Values from experiment

Experiments find that C7H9F3NO (P-1, 42 atoms per cell, 105 K, diffraction) has a cell volume of 376.3 Å³.
Experiment gives FeCr2S4 (spinel, Fd-3m, 56 atoms per cell) a cell volume of 1000 Å³.
Experiment gives BaReH9 (P63/mmc, 22 atoms per cell, powder, X-ray diffraction) a cell volume of 225.7 Å³.
Experiments find that NiSeO4 (Cmcm, 24 atoms per cell, powder, X-ray and neutron diffraction) has a cell volume of 277.9 Å³.
Experiment gives AgInTe2 (chalcopyrite, I-42d, Z = 4, polycrystal, X-ray powder diffraction) a cell volume of 522.6 Å³.
Experiments find that Ca3Fe2Si3O12 (Ia-3d, 160 atoms per cell, 293 K, diffraction) has a cell volume of 1755 Å³.
Experiment gives C2H2N3 (Fdd2, Z = 16, 173 K, diffraction) a cell volume of 1194 Å³.
Experiment gives SmPtIn (P-62m, Z = 3, X-ray diffraction) a cell volume of 197.2 Å³.
Experiment gives NbPSe (Immm, 12 atoms per cell, diffraction) a cell volume of 205.8 Å³.
Experiments find that LaPd2B2C (I4/mmm, Z = 2, polycrystal, powder X-ray diffraction) has a cell volume of 159.8 Å³.
Experiment gives C6H7ClNO4 (P-1, Z = 2, 120 K, diffraction) a cell volume of 386.4 Å³.
Experiment gives Zr6FeBi2 (hexagonal Zr6CoAl2-type, P-62m, 9 atoms per cell, 300 K, powder XRD) a cell volume of 199 Å³.
Experiments find that NaTcO4 (I41/a, Z = 4, single crystal, 100 K, single-crystal X-ray diffraction) has a cell volume of 329.3 Å³.
Experiments find that PuZn2 (Fd-3m, Z = 8, diffraction) has a cell volume of 467.3 Å³.
Experiments find that K2NaAlF6 (cubic elpasolite, Fm-3m, 40 atoms per cell) has a cell volume of 535.8 Å³.
Experiment gives Na2UF8 (I4/mmm, Z = 2, single crystal, X-ray diffraction) a cell volume of 311.1 Å³.
Experiments find that K4SiO4 (P21/c, 36 atoms per cell, diffraction) has a cell volume of 633.3 Å³.
Experiment gives H7AuC6N4 (P-1, 36 atoms per cell, 295 K, diffraction) a cell volume of 434.7 Å³.
Experiment gives KTiAsO5 (Pna21, 64 atoms per cell, 293 K, diffraction) a cell volume of 923.4 Å³.
Experiment gives La3Cr2N6 (I4/mmm, Z = 2) a cell volume of 304.4 Å³.
Experiment gives HfCoSn (P-62c, Z = 6, single crystal, single-crystal X-ray diffraction) a cell volume of 310.6 Å³.
Experiment gives UIr3 (Pm-3m, Z = 1, diffraction) a cell volume of 65.79 Å³.
Experiment gives C (β graphite, R-3m, hexagonal axes, 6 atoms per cell) a cell volume of 52.79 Å³.
Experiments find that YCo5 (P6/mmm, Z = 1, degassed, hydrogen removed) has a cell volume of 83.82 Å³.
Experiment gives DyVO4 (ZrSiO4 type, I41/amd, 24 atoms per cell) a cell volume of 315.2 Å³.
Experiments find that TlC3N3O (C2/c, Z = 8, 293 K, diffraction) has a cell volume of 1038 Å³.
Experiment gives CuFeS2 (chalcopyrite, I-42d, 16 atoms per cell, powder, natural sample, possibly slightly substituted or oxidised, XRD Rietveld) a cell volume of 289 Å³.
Experiment gives CeInAu2 (Fm-3m, Z = 4, diffraction) a cell volume of 356.4 Å³.
Experiments find that RbGeB3O7 (Pna21, 48 atoms per cell, 293 K, diffraction) has a cell volume of 615.7 Å³.
Experiment gives V3Pb5ClO12 (P63/m, Z = 2, diffraction) a cell volume of 676.5 Å³.
Experiments find that SmAg2Ge2 (I4/mmm, 10 atoms per cell, single crystal, 295 K, single-crystal X-ray diffraction) has a cell volume of 197.9 Å³.
Experiments find that Na2MoO4 (spinel, Fd-3m, Z = 8, 298 K) has a cell volume of 755.6 Å³.